Simulation summary

We ran rVV10 on YBiO2I2 [P4mm] (+1% biaxial strain in the (001) plane) and found that its mean atomic volume is 25 Å³/atom. When ZrAuGa [C2/m] is calculated with HSE06, the mean atomic volume is 18 Å³/atom. We ran r2SCAN on Zr2Co3Ga [P6_3/mmc] and found that its mean atomic volume is 15 Å³/atom. When CuCd2InSe4 [Cm] (+1% (010) biaxial strain) is calculated with r2SCAN, the mean atomic volume is 27 Å³/atom. We ran r2SCAN on BaY2CuO5 [Pnma] and found that its mean atomic volume is 14 Å³/atom. Experimentally, it has a volume of 13.65 Å³/atom (diffraction). When RbLaSSe [R3m] is calculated with PBEsol+D3(BJ), the mean atomic volume is 30 Å³/atom. When Li2CaSiO4 [I-42m] is calculated with r2SCAN, the mean atomic volume is 10 Å³/atom. Experiment gives it a volume of 10.33 Å³/atom (diffraction). When C40 VSi2 [P6422] is calculated with PBEsol, the mean atomic volume is 12 Å³/atom. As measured, it has a volume of 12.82 Å³/atom (diffraction). We ran WC on SrPt2Al9 [P6/mmm] and found that its mean atomic volume is 19 Å³/atom. We ran r2SCAN on Li2MgPuSe4 [P2/m] and found that its mean atomic volume is 22 Å³/atom. When Gd6MoO12 [R-3] is calculated with r2SCAN, the mean atomic volume is 14 Å³/atom. We ran r2SCAN on AgSn2Sb [P2/m] (P2/m configuration, 67% heteroatomic pairs) and found that its mean atomic volume is 27 Å³/atom. We ran MACE-MPA-0 (machine-learned potential) on Ti2Ag [I4/mmm] (uniaxially strained by -2.25% along [001]) and found that its mean atomic volume is 17 Å³/atom. When Mn3Cr3O8 [C2/m] is calculated with r2SCAN+U, the mean atomic volume is 11 Å³/atom. We ran PBEsol on In4GaP3Sb2 [R3m] and found that its mean atomic volume is 28 Å³/atom. When Sr7Al3N2 [Cmmm] is calculated with r2SCAN, the mean atomic volume is 29 Å³/atom. We ran r2SCAN+rVV10 on C4H5IN4O2 [P-1] and found that its mean atomic volume is 11 Å³/atom. As measured, C4H5IN4O2 (P-1) has a volume of 12.10 Å³/atom (150 K, diffraction). We ran GFN1-xTB (tight binding) on MgTi2O4 [Fd-3m] (uniaxially strained by -2.4% along [111]) and found that its mean atomic volume is 9 Å³/atom. When Sr3Pd3Ga2 [Cmcm] is calculated with r2SCAN, the mean atomic volume is 24 Å³/atom. We ran r2SCAN on CuBS2 [I-42d] and found that its mean atomic volume is 14 Å³/atom. We ran r2SCAN on Zr2RhGa2 [P4/mbm] and found that its mean atomic volume is 18 Å³/atom. We ran r2SCAN on BaRhTeO6 [P312] and found that its mean atomic volume is 15 Å³/atom. When Fe4Ti2O9 [P1] is calculated with r2SCAN+U, the mean atomic volume is 10 Å³/atom. We ran r2SCAN on AgWSbO6 [P-31c] and found that its mean atomic volume is 13 Å³/atom. We ran r2SCAN on AgAlSe2O8 [C2/m] (under 2 GPa pressure) and found that its mean atomic volume is 12 Å³/atom. When Zr3Al [P6_3/mmc] is calculated with r2SCAN, the mean atomic volume is 21 Å³/atom. As measured, Zr3Al (Pm-3m) has a volume of 21.18 Å³/atom (diffraction). We ran r2SCAN on Sc2NiPtSb2 [Pm] and found that its mean atomic volume is 20 Å³/atom. We ran r2SCAN on NiPt4 [I4/m] and found that its mean atomic volume is 15 Å³/atom. We ran r2SCAN on GaBiS4 [Cmmm] and found that its mean atomic volume is 23 Å³/atom. When InSeS [P2_1/c] is calculated with LDA, the mean atomic volume is 25 Å³/atom. We ran SCAN on Sr4Sb2O [I4mm] and found that its mean atomic volume is 31 Å³/atom. We ran r2SCAN+U on CaMnSiO4 [Pnma] and found that its mean atomic volume is 13 Å³/atom.